Simulation summary

r²SCAN predicts that the ordered GeTe0.5S0.5(10-1) surface (space group P21/m) (top layer Te, then Ge) has an outward shift δz of outer Te atoms with respect to mid-slab of -0.06 Å.
GGA-PBEsol predicts that ordered Cd0.2Hg0.8Se0.4Te0.6 (space group I-4m2) has a formation energy per atom of -0.20 eV atom⁻¹.
r²SCAN gives a neutral vacant Al site (site 2 of 3) in PtNi5Al6 (space group P4/mmm) (calculated in a cell of 48 atoms) an average outward displacement of the defect's nearest neighbors of -0.025 Å and a maximum host-atom displacement of 0.099 Å.
MS0 gives ordered IrAl0.5Ga0.5 (space group Fm-3m) (keeping the Ir2ZnGa lattice) a density of states N(E) averaged over approximately EF ± 0.2 eV of 0.399 states/eV per atom and a Fermi velocity averaged over the Fermi surface of 3.619 10⁵ m/s.
r²SCAN gives CmMoO4Cl (space group Pc) an average Bader volume of Cm of 17.1 Å3, an avg. Bader vol. (Mo) of 9.8 Å3, an avg. Bader vol. (O) of 13.6 Å3 and an avg. Bader vol. (Cl) of 26.3 Å3.
r²SCAN gives Mo5Al3 (space group C2/c) a density of states N(E) averaged over approximately EF ± 0.4 eV of 0.571 states/eV per atom.
r²SCAN gives CaAuGa6 (space group P4/mmm) a calculated E_gap with SO coupling of 0.00 eV.
r²SCAN predicts that Pt5Cu2Ge (space group Pbam) has a germanium 4p occupation number per atom of 2.8 and a normalized first moment of the occupied Ge 4p projected density of states about EF of -5.32 eV.
r²SCAN predicts that SrPd2Ga2 (space group P4/nmm) has a N(EF) of 0.48 per eV per atom.
PET-OMAD-S+D3(BJ) (machine-learned potential) gives ordered In0.25Ga0.75N (space group Amm2) an average lattice thermal conductivity at 300 K of 73.78 W m⁻¹ K⁻¹ and a κl,avg (300 K, no isotope scattering) of 80.14 W m⁻¹ K⁻¹. Experimentally, In0.25Ga0.75N (alloy, P63mc) has a thermal conductivity of 2.8 W/(m K) (film, 608 nm, 295 K, time-domain thermoreflectance).
HSE06+D3(BJ) predicts that C6H6Se6 (space group P21/c) (keeping the C6H6S6 lattice) has a calculated band gap of 2.53 eV.
r2SCAN+rVV10 gives tetragonal Ba2TiSi2O8(110)/orthorhombic YCuS2(100) a work of separation of 1.07 J/m2, a shortest nearest-neighbor distance across the interface of 2.14 Å and an interface dipole potential of -1.12 eV.
r2SCAN+rVV10 shifted to the HSE06 gap gives C13H10O3S4 (space group P-1) a static refractive index n(0) of 2.15, a high-frequency relative permittivity of 4.63, an index of refraction n for 589 nm light of 1.73, a long-wavelength birefringence of 1.014, a birefringence (λ = 589 nm) of 0.822 and a direct absorption onset at α = 1 μm⁻¹ of 1.30 eV.
HSE06+D3 gives ordered W0.25Mo0.75Se2 (space group P-6m2) a calculated Eg (direct) of 1.91 eV, a calculated E_gap with SO coupling of 1.06 eV, a mass density of 8.10 g/cm3 and a decomposition energy ΔEd (compound minus competing phases) of 1 meV atom⁻¹.
HSE06+SOC gives holes in Sb2SeS2 (space group Pnma) a thermopower at 600 K for a doping level of 1e+18 cm⁻³ of 479 uV/K, a thermopower at 600 K for a doping level of 1e+19 cm⁻³ of 289 uV/K, a thermopower at 600 K for a doping level of 1e+20 cm⁻³ of 139 uV/K and a thermopower at 600 K for a doping level of 1e+21 cm⁻³ of 77 uV/K.
r²SCAN gives Ba6Zn5Ga (space group Cmmm) a mean atoms-in-molecules (AIM) charge on Ba of 1.05 e, a mean atoms-in-molecules (AIM) charge on Zn of -1.00 e and a mean atoms-in-molecules (AIM) charge on Ga of -1.30 e.